Crystal; Space group; Case; Method; Result; measured
ordered Zr₁.₅Ti₀.₅PTe₂; Pm, No. 6; on the lattice of Zr3TiP2Se4; rVV10; lowest zone-centre optic mode frequency (negative when imaginary) 85.59 cm⁻¹; -
Lu₂VO₅; P2₁/m, No. 11; -; r2SCAN+U; net magnetization 0.00 μB per atom; -
KGd2CuS4; Cmcm; at 600 K; DFT (r2SCAN); "frequency at 50% cumulative lattice thermal conductivity for 100 nm grains 51 cm⁻¹; frequency at 90% cumulative lattice thermal conductivity for 100 nm grains 99 cm⁻¹"; -
WC-type MoN; P6̄m2, No. 187; -; DFT (r2SCAN); "pressure shift rate of the highest-frequency vibrational mode 2.5 cm-1/GPa; mode Grüneisen parameter γ(ω_max) 1.82; minimum mode Grüneisen parameter for frequencies at or above 50 cm-1 1.82; elastic bulk modulus 367 GPa"; MoN (P63mc): bulk modulus = 345 GPa (powder, synchrotron X-ray diffraction in a diamond anvil cell)
PrY₃S₆; P2₁/m, No. 11; -; DFT (r2SCAN); "stiffness coefficient c44 37.9 GPa; stiffness coefficient c55 35.8 GPa; stiffness coefficient c66 25.5 GPa; stiffness coefficient c15 0.1 GPa; stiffness coefficient c25 -1.2 GPa; stiffness coefficient c35 -9.3 GPa"; -
BaCrF₄; I4/mcm, No. 140; -; r2SCAN+U; average electron effective mass 0.74 m0; -
K4TlLa3S8; R-3m; -; r2SCAN+rVV10; mean atomic volume 27.9 Å³ per atom; -
LiLaAmSbO₆; P1̄, No. 2; -; DFT (r2SCAN); mean atomic volume 12.6 Å³ per atom; -